Simulation summary

Within DFT (r2SCAN), CaPtP [Pmc21] is found to have a states at the Fermi level of 0.051 per eV per atom.
Experiment gives NbBr5 (phase not stated) a formation enthalpy of -133 kcal/mol (298 K). Within MS2, triclinic niobium pentabromide [P-1] is found to have a formation energy of -0.9 eV/atom.
Within hybrid DFT (HSE06), a random alloy of Ag0.733Cu1.267ZnSnS4 [I-42m] is found to have a calculated gap bowing of 0.45 eV.
tetragonal LaZrZn2 [P4/mmm] was studied in DFT (r2SCAN), where its field gradient Vzz (La) equals -14.5 ×10²¹ V/m², its field gradient's asymmetry (La) equals 0.00, its quadrupole coupling size (La) equals 72.2 MHz, its highest NQR line (La) equals 15.5 MHz, its field gradient Vzz (Zr) equals 8.93 ×10²¹ V/m² and its field gradient's asymmetry (Zr) equals 0.00.
monoclinic Au3In2Sn2 [C2/m] was studied in DFT (r2SCAN), where its states at Fermi level with spin-orbit coupling equals 0.38 per eV per atom.
Within DFT (PBEsol), monoclinic ordered SnS0.75Te0.25 [C2/m] is found to have a bulk modulus of 56 GPa.
Within DFT (r2SCAN), tetragonal WNi4Pt4 [I4/mmm] (remark: metallic, and in good metals electrons carry most of the heat) is found to have a bulk over shear modulus of 2.69, a longitudinal sound speed of 4.74 km/s, a transverse sound speed of 2.36 km/s, a mean sound speed of 2.65 km/s, a Debye temperature of 332 K and a minimum lattice thermal conductivity of 0.93 W/(m K).
Within r2SCAN+rVV10, CuZn(110) on Ti-ended Ti2AlN(0001) (211 MAX structure) is found to have a work of separation of 4.13 J/m², a work of adhesion (at most twice the metal's surface energy) of 3.23 J/m², a contact angle of 0 degrees and a spacing of 2.15 Å.
Experiment gives ZnTe (F-43m) a volume of 28.22 Å³/atom (diffraction). zinc-blende ZnTe was studied in rev-vdW-DF2, where its volume equals 29 Å³/atom.
cubic Cs2KAmCl6 [Fm-3m] was studied in r2SCAN+rVV10, where its quadrupole coupling size (K) equals 0.189 MHz, its highest NQR line (K) equals 0.094 MHz, its field gradient Vzz (Cl) equals 1.81 ×10²¹ V/m², its field gradient's asymmetry (Cl) equals 0.30, its quadrupole coupling size (Cl) equals 3.57 MHz and its highest NQR line (Cl) equals 1.81 MHz.
Within hybrid DFT (HSE06), rhombohedral NbMoCN [R3m] (pressurized to 5 GPa) is found to have a lowest optical phonon at the zone centre (negative if imaginary) of 174.9 cm⁻¹.
LaCoSeO6 [P312] was studied in hybrid DFT (HSE06), where its electronic permittivity equals 4.16, its refractive index equals 2.04, its birefringence equals 0.148, its reflectance below the gap equals 0.117 and its electronic polarisability equals 13.3 Å³ per formula unit.
Within r2SCAN+rVV10, Hf8TaTlGa2C6Bi2 [R-3m] is found to have a density of 12.14 g/cm³, an energy above competing phases of 6 meV/atom, a cohesive energy of 6.91 eV/atom and a states at Fermi level of 0.25 per eV per atom.
Within r2SCAN+rVV10, BaBi2Sb [C2/m] is found to have an absorption of a small sphere in water (400 to 700 nm) of 12 μm²/μm³ and an absorption of a small sphere in water (700 to 1350 nm) of 4.3 μm²/μm³.
monoclinic BaMo2O3(PO4)(P2O7) [Cc] was studied in hybrid DFT (HSE06), where its calculated least direct gap equals 2.03 eV.
Within DFT (r2SCAN), hexagonal Ce5Si3 [P6_3/mcm] is found to have a plasma frequency of 1.46 eV, a rms Fermi velocity of 1.44 ×10⁵ m/s, a resistivity times mean free path of 38.8 ×10⁻¹⁶ Ω m², a lowest plasma frequency of 1.02 eV, a highest plasma frequency of 2.07 eV and a resistivity times mean free path along best axis of 20.6 ×10⁻¹⁶ Ω m².
monoclinic NaEr(PO4)F [C2/m] was studied in DFT (r2SCAN), where its shear modulus equals 56.7 GPa, its Young's modulus equals 147 GPa, its Poisson ratio equals 0.30, its density equals 5.38 g/cm³, its hydrostatic bulk modulus equals 122 GPa and its universal anisotropy index equals 1.5.
BaNiCuSb2 [I-4m2] was studied in DFT (r2SCAN), where its field gradient Vzz (Sb) equals 23.0 ×10²¹ V/m², its field gradient's asymmetry (Sb) equals 0.10, its quadrupole coupling size (Sb) equals 302 MHz and its highest NQR line (Sb) equals 90.6 MHz.
Within r2SCAN+rVV10, I-42d ZnGeAs2(110) on Fm-3m Mg2Ge(110) is found to have a work of separation of 1.30 J/m², a shortest distance across of 2.50 Å and an interface dipole of 0.72 eV.
Within DFT (r2SCAN), BaRh2O6 [P-31m] (remark: without LO-TO splitting) is found to have a highest zone-center phonon of 663 cm-1.
rhombohedral CaMnSi2O6 [R-3] was studied in r2SCAN+rVV10, where its electron effective mass equals 0.41 m_e.
Within rVV10, orthorhombic BeSiN2 [Pna21] is found to have an isotropic shear modulus of 175 GPa, an isotropic Young's modulus of 414 GPa, an isotropic Poisson's ratio of 0.181, an elastic constant C11 of 486 GPa, an elastic constant C12 of 112 GPa and an elastic constant C13 of 69.3 GPa.
The (110) surface of orthorhombic CaAu4Si2 [Cmmm] (terminated by half a layer of Ca, with Au beneath) was studied in DFT (r2SCAN), where its outer atoms move out from slab middle (Ca) equals -0.20 Å.
a film of a-Hf0.9Sr0.1O1.16N0.5 on GaN was studied in r2SCAN with hybrid band edges (remark: a learned potential made the glass), where its hole barrier equals -0.218 eV.